| Crystal | Space group | System | Functional | Remark | Result | measured |
|---|---|---|---|---|---|---|
| SbBO3 | Cc | - | HSE | - | ε_inf 3.45; optical refractive index 1.86; optical anisotropy Δn 0.147; below-gap reflectance 0.090; electronic polarizability volume 7.33 Å³ per formula unit | - |
| LaMg₂NbN₄ | Pmn2₁ | V(N) center, 4b lattice site, (x, y, z) = (0.22, 0.66, 0.61), growth limit where this defect forms most easily | r²SCAN with HSE06 band edges | further charges may be stable | ΔE_f(q = +3) with the Fermi energy at the VBM -2.00 eV; ΔE_f(q = +2) with the Fermi energy at the VBM -1.88 eV; ΔE_f(q = +1) with the Fermi energy at the VBM -0.84 eV; ΔE_f(q = 0) with the Fermi energy at the VBM 1.95 eV; ΔE_f(q = -1) with the Fermi energy at the VBM 5.20 eV; ΔE_f(q = -2) with the Fermi energy at the VBM 8.79 eV | - |
| NiPd₂P₄S₂ | P2₁/c | - | r²SCAN+rVV10 | - | total magnetic moment per atom 0.00 Bohr magnetons per atom | - |
| Ba₃WO₆ | Fm-3m | - | HSEsol | - | total magnetic moment per atom 0.00 Bohr magnetons per atom | - |
| ThGeSe | I4/mmm | electrons | r²SCAN + spin-orbit coupling | The undoped crystal's own electrons and holes change the coefficient by 10 μV/K or more up to 10²¹ per cm³ at 300 K, up to 10²¹ at 600 K and up to 10²¹ at 900 K, and the second set's often at heavier doping and lower temperature too. Those values, of which some even have their sign reversed, hang on the overlap, and on giving electrons and holes the same relaxation time. r2SCAN can close a real gap | Seebeck coefficient at 300 K and a carrier concentration of 1e+18 cm⁻³ 46 μV K⁻¹; Seebeck coefficient at 300 K and a carrier concentration of 1e+19 cm⁻³ 46 μV K⁻¹; Seebeck coefficient at 300 K and a carrier concentration of 1e+20 cm⁻³ 46 μV K⁻¹; Seebeck coefficient at 300 K and a carrier concentration of 1e+21 cm⁻³ -59 μV K⁻¹ | - |
| Zr₆RuBi₂ | P-62m | - | r²SCAN | - | second-order elastic constant C11 180 GPa; second-order elastic constant C12 91.3 GPa; second-order elastic constant C13 74.1 GPa; second-order elastic constant C33 176 GPa; second-order elastic constant C44 67.9 GPa | - |
| HfTiMoPt | P4mm | - | LDA | - | mean density of states in a window of roughly ±0.2 eV centred on E_F 0.665 states/eV per atom; mean Fermi velocity ⟨v_F⟩ 3.487 10⁵ m/s | - |
| Pd₃S | Cmcm | - | r²SCAN | - | thermal expansion coefficient along the a axis at 300 K 22.0 ×10⁻⁶ K⁻¹; b-axis CTE at 300 K 7.9 ×10⁻⁶ K⁻¹; lattice thermal expansion coefficient (1/c)(dc/dT) at 300 K 3.3 ×10⁻⁶ K⁻¹ | - |
| SrCoAuP | P4/nmm | - | r²SCAN | - | logarithmic derivative of the magnetic moment with respect to volume 1.00; K 79.3 GPa | - |
| CsLi₂Br₂Cl | Cmcm | - | HSE | - | calculated direct band gap 6.09 eV; calculated SOC-corrected band gap 5.97 eV | - |
| Yb₂Sn₂O₇ | Fd-3m | at T = 300 K | r²SCAN | - | phonon frequency below which 50% of the heat is carried for a grain size of 100 nm 63 cm-1; phonon frequency below which 90% of the heat is carried for a grain size of 100 nm 265 cm-1 | - |
| TiTaPdAu | P4mm | - | r²SCAN | - | N(E_F) 0.42 per eV per atom | - |
| tetragonal CdGeAs₂ (110) on chalcopyrite MgGeAs₂ (110) | - | - | HSE | not checked against measurements | valence band offset E_v(CdGeAs₂) − E_v(MgGeAs₂) 0.35 eV; conduction band offset E_c(CdGeAs₂) − E_c(MgGeAs₂) -0.72 eV | - |
| Mg₃In₅ | I4/mmm | - | r²SCAN+rVV10 | - | cell volume per atom 23.2 Å3/atom | - |
| Nb5Ir4Pd | P4/mmm | - | revTPSS | doubtful: it includes the strain energy of another functional's geometry | ΔE_f -0.50 eV per atom | - |
| Li₃SrCrN₃ | R-3 | - | r²SCAN | - | V_zz(N) 1.04 ×10²¹ V/m²; (V_xx − V_yy)/V_zz at the N site 0.79; magnitude of C_Q(N) 0.513 MHz; N NQR frequency ν_NQR (highest line) 0.487 MHz | - |
| MnCl₃F₄ | P-1 | - | r²SCAN+rVV10 | - | N(E_F) 0.30 per eV per atom | - |
| VCrP | Ima2 | - | r²SCAN | - | cell volume per atom 11.9 Å3/atom | - |
| Tl₂HCl₃ | P-1 | - | r²SCAN+rVV10 | - | electron DOS effective mass 1.1 mₑ; conduction-band effective DOS at 300 K 2.9e+19 cm⁻³; energy difference between the first and second conduction bands 0.02 eV; effective mass (holes) 1.4 mₑ; m_dh* 3.4 mₑ; N_V (300 K) 1.5e+20 cm⁻³ | - |
| Gd3Mg2Sb3O14 | R-3m | - | r²SCAN | - | average electron effective mass 0.42 mₑ | - |
| In₃NSb₂ | P3m1 | - | r²SCAN | - | mean density of states in a window of roughly ±0.4 eV centred on E_F 0.155 states/eV per atom | - |
| CsYbP₂O₇ | P2₁/c | - | r²SCAN | - | hole eff. mass (b direction) 25 mₑ; effective mass of holes in a direction inclined at 8° to [101] 36 mₑ | - |
| MnGa₄ | Im-3m | - | r²SCAN+DMFT at 600 K with a fixed double counting, paramagnetic | - | band gap of the paramagnetic state from DMFT 0.0 eV; largest single-axis instantaneous local moment from dynamical mean-field theory 1.99 Bohr magnetons; largest long-lived local moment of the paramagnet along a single axis from dynamical mean-field theory 0.62 Bohr magnetons | band gap = 0 eV (a metal, no gap) |
| Ag₃Be₆O₆(BO₃) | P-62m | - | HSE | - | cell volume per atom 9.0 Å3/atom | - |
| Ca4Nb2O9 | P21/c | interstitial Ca | r²SCAN with HSE06 band edges | further charges may be stable | number of unpaired electrons in the +2 charge state 0.00; number of unpaired electrons in the +1 charge state 1 | - |
| La₂TaNbN₄O₂ | Pm | lattice parameters set to Y₂TaNbN₄O₂ values | B3LYP | - | calculated energy band gap 3.51 eV | - |
| B₂S₃ | P2₁/c | - | r²SCAN and r²SCAN+rVV10 | - | ε_inf 4.45; ionic dielectric constant ε_ion 0.73; optical refractive index 2.11; optical anisotropy Δn 0.655; below-gap reflectance 0.127; electronic polarizability volume 12.6 Å³ per formula unit | - |
| Cs₂Ag₂Ni(SCN)₆·2H₂O | P2₁/c | - | r²SCAN+rVV10 | - | G-modulus 5.9 GPa; E 15.6 GPa; transverse contraction ratio 0.33; mass density 3.03 g/cm³; K 12.3 GPa; universal anisotropy factor A_U 1.9 | - |
| La₂AuInTe₅ | Cmc2₁ | - | HSE | - | calculated energy band gap 0.81 eV | - |
| monoclinic Y₂SiO₅ (11-1) on rhombohedral CaCO₃ (10-14) | - | - | r²SCAN+rVV10 with HSE06 band edges | - | valence band offset E_v(Y₂SiO₅) − E_v(CaCO₃) 0.0992 eV; conduction band offset E_c(Y₂SiO₅) − E_c(CaCO₃) -0.474 eV | - |
| CaI₂·2H₂O | C2/m | - | DD-r²SCANH with spin-orbit coupling | - | difference between the lowest direct and fundamental band gaps (E_dir − E_g) in DD-r2SCANH 0.00 eV | - |
| PdAuNiSn | P3m1 | lattice parameters set to InAuNiSn values | GGA-PBEsol | - | bulk resistivity at room temperature 18.5 μΩ cm | - |